According to r2SCAN, KV₂F₆ in Fm3̄m has a largest site-resolved magnetic moment of 1.91 μ_B, a saturation magnetization of 0.46 T, a spin polarization ratio at the Fermi energy (absolute value) of 100 % and an energy of the lowest non-ferromagnetic order relative to the ferromagnetic state of 4 meV per magnetic atom. According to r2SCAN, TiWRuAl in F4̄3m has a density of states N(E) averaged over approximately E_F ± 0.2 eV of 1.207 states/eV per atom and a mean Fermi velocity ⟨v_F⟩ of 3.011 10⁵ m/s. At the r2SCAN level, GaSb₂O₆ in P4₂/mnm shows a volumetric mass density of 6.46 g/cc, an energy relative to the most stable decomposition products of 117 meV/atom, an E_coh per atom of 4.36 eV per atom and a D(E_F) of 0.18 per eV per atom. According to PBE, NbRuAgAl in I4̄m2 has an atomic volume of 16.0 Å3/atom. According to r2SCAN+D4, Si(SO₄)₂ in R3̄ has an energy of exfoliation of 11.9 meV Å⁻². At the GLLB-SC level, a two-dimensional structure of InGe₂SbS₅ (+3.6% in-plane biaxial strain) shows a directional harmonic mean hole mass ⟨1/m_h*⟩⁻¹ of 0.624 m_0. At the r2SCAN+D4 level, ZnGaSe₂ in P3m1 shows a minimum splitting between the top two valence bands near the VBM of 0.38 eV, a hole effective mass in the lightest direction of 0.21 m_0, a m_h* along the heaviest direction of 2.08 m_0, a splitting between the top two valence bands at the VBM of 0.48 eV, an energy separation between the CBM and the opposite-spin conduction band edge of 0.00 eV and an energy separation between the VBM and the opposite-spin valence band edge of 0.00 eV. According to r2SCAN, rocksalt titanium nitride in Fm3̄m has an electrical resistivity at 300 K of 16.9 uOhm cm. When TiN (Fm-3m) is measured, the resistivity is 25 μΩ cm (face-centred cubic, 298 K). According to r2SCAN, K₂Mn₃CuP₃ in Ama2 has a largest site-resolved magnetic moment of 3.79 μ_B, a saturation magnetization of 0.00 T and an energy of the lowest non-ferromagnetic order relative to the ferromagnetic state of -439 meV per magnetic atom. At the PBEsol level, TaMoN in P3m1 shows an atomic volume of 12.7 Å3/atom. Experimentally, TaMoN (P4/nmm) has a volume of 12.34 Å³/atom (diffraction). According to r2SCAN, beta-Fe₂O(PO₄) has a largest site-resolved magnetic moment of 3.72 μ_B, a saturation magnetization of 0.00 T, a spin polarization ratio at the Fermi energy (absolute value) of 0.0 % and an energy of the lowest non-ferromagnetic order relative to the ferromagnetic state of -84 meV per magnetic atom. Measurements on Fe2O(PO4) (Pnma) find an ordered moment of 4.22 μB (for Fe, the larger of two iron sites, at 12.1 K). At the PBEsol with the coupling to phonons level, Ra₂PbBi₂ in Immm shows an electronic specific heat coefficient γ of 11.51 mJ/(mol K²).